With r²SCAN, we obtain for spinel MgV2O4 (remark: not the ground state) a volume per atom of 10.5 Å³ per atom. Experiment gives it a volume of 10.66 Å³/atom (diffraction).

With r²SCAN, we obtain for Pd1 Ta1 in P4/nmm an elastic stiffness constant C11 of 280 GPa, an elastic stiffness constant C12 of 222 GPa, an elastic stiffness constant C13 of 174 GPa, an elastic stiffness constant C33 of 294 GPa, an elastic stiffness constant C44 of 119 GPa and an elastic stiffness constant C66 of 117 GPa.

Calculations on Na2 Np1 O6 Pb1 in P21/c with r²SCAN yield a Np-projected spin moment magnitude from a calculation with spin-orbit coupling of 0.94 μ_B.

With r²SCAN+D3(BJ), we obtain for C4 N5 S3 in P-1 (at 1 GPa) a distance from sulfur to the furthest atom in its first coordination sphere of 1.723 Å and a (V − V0)/V0 of -5.116 %.

Calculations on a La(111) coating on W-terminated WC(0001) with r²SCAN+rVV10 yield an interface distance d_int of 2.73 Å.

Calculations on Li1 Mg1 Pd2 in Fm-3m with r²SCAN yield a ρ of 7.04 g/cm^3, a decomposition energy ΔEd (compound minus competing phases) of -14 meV/atom, a cohesive energy (E_coh) of 3.47 eV atom⁻¹ and an electronic DOS g(EF) of 0.18 per eV per atom.

Calculations on ScSnS2 in R-3m with r²SCAN+rVV10 yield a ρ of 4.00 g/cm^3, a decomposition energy ΔEd (compound minus competing phases) of 115 meV/atom, a cohesive energy (E_coh) of 4.86 eV atom⁻¹ and an electronic DOS g(EF) of 0.15 per eV per atom.

Calculations on V(O)-Zn(In) in cubic In2O3 with PBE0 yield a binding energy for Zn(In)^{-} + V(O)^{2+} -> (Zn(In)–V(O))^{+} (energy released on pairing) of 1.36 eV.

With r²SCAN+rVV10 shifted to the HSE06 gap, we obtain for As1 Ca1 La1 S1 in R3m a long-wavelength index of refraction of 2.83, an ε∞ of 8.00, a 589 nm refractive index of 3.32, a zero-frequency electronic birefringence Δn(0) of 0.098, a Δn at 589 nm of 0.089 and a direct optical absorption onset E_onset at 1 μm⁻¹ of 1.63 eV.

With r²SCAN, we obtain for AgBiCr2O8 in I-4 a nearest-neighbour bond length d(Cr–O) of 1.65 Å, a nearest-neighbour bond length d(Bi–O) of 2.45 Å and a nearest-neighbour bond length d(Ag–O) of 2.49 Å.

Calculations on F6 Li2 Si1 in P321 with GGA-PBEsol (remark: without LO-TO splitting) yield a highest-frequency Γ mode without LO–TO splitting of 783 cm-1.

Calculations on monoclinic Li2CO3 with HSE yield a Young's modulus E from the HSE06 hybrid functional of 73 GPa, a shear modulus of elasticity of 29 GPa, a modulus of volume elasticity of 58 GPa, a minimum shear modulus of 11.0 GPa and a fraction of the volume contraction along the least compressible direction of 7.5 %. When Li2CO3 (C2/c) is measured, the bulk modulus is 31.5 GPa (powder, high-pressure neutron diffraction).

Calculations on Bi2 Co1 Ir1 Zr2 in Pm with r²SCAN yield a convex hull distance ΔE_hull of 15 meV/atom, a cohesive energy (E_coh) of 5.22 eV atom⁻¹, a ρ of 11.19 g/cm^3 and a ΔHf (incl. SOC) of -0.534 eV atom⁻¹.

Calculations on Cs1 S3 Tb1 Zn1 in Cmcm with r²SCAN+rVV10 yield a conduction-band effective mass of 0.64 m_e.

With r²SCAN with HSE06's shift, we obtain for Al0.37B0.33Si0.3Ox glass (remark: a learned potential made the glass) a theoretical Tauc-plot optical bandgap of 6.907 eV and a n (λ = 633 nm) of 1.511.

With r²SCAN+rVV10, we obtain for Cl1 In5 Se5 in P21/m a 5s orbital population per In atom (occupied states) of 1.2, a DOS-weighted average of E − E_VBM over occupied In 5s states of -4.77 eV, a 5p orbital population per In atom (occupied states) of 1.5, a 4p orbital population per Se atom (occupied states) of 4.5, a DOS-weighted average of E − E_VBM over occupied Se 4p states of -2.63 eV and a 3p orbital population per Cl atom (occupied states) of 5.4.

With r²SCAN, we obtain for Ag8 Sn1 Zn2 in C2/m an imaginary part of the interband dielectric function at 3 eV of 6.7 and an imaginary part of the interband dielectric function at 5 eV of 3.3.

Calculations on the 119Sn Mössbauer spectrum of BaSrAgSn in F-43m with r²SCAN yield a Sn IS vs. CaSnO3 or SnO2 of 2.09 mm/s and a QS(Sn) of 0.00 mm/s.

With r²SCAN with HSE06 band edges, we obtain for the V(Ga) defect in Ca5 Ga6 O14 in Cmc21 (site 8b at 0.24 0.1 0.27, in the growth that favours it most) a formation energy for EF in the middle of the band gap of 4.26 eV.

Calculations on Hf1 Mo2 N1 in P4/nmm with GGA-PBEsol yield a lowest ω_opt(Γ) (< 0 if imaginary) of 86.00 cm-1.

With r²SCAN, we obtain for Mo4 Nb2 V5 in P-1 a hyperbolic window width of 0.00 eV and an interband ε2 averaged over 800–2500 nm of 49.

With r²SCAN+rVV10 with HSE06 band edges, we obtain for a TaAs(101) contact to BeO(11-20) (remark: this method failed a lab check: a barrier's change between two metals on one substrate) an n-type Schottky barrier height of 4.99 eV and a p-type Schottky barrier height of 4.61 eV.

Calculations on Ca1 Cd2 Pt4 Y3 in C2 with r²SCAN yield a near-Fermi-level density of states (DOS, window half-width ≈ 0.4 eV) of 0.525 states/eV per atom, a frequency of the highest optical mode at Γ in the computed cell of 222.3 cm-1 and an enthalpy of mixing ΔH_mix from the Immm end members Ca2Pt2Cd and Y2Pt2Cd of -1.039 meV/atom.

Calculations on Co3 Ni1 Y4 in Cc with r²SCAN (remark: the magnetic order is undecided) yield a net magnetic moment μ of 0.11 μB/atom.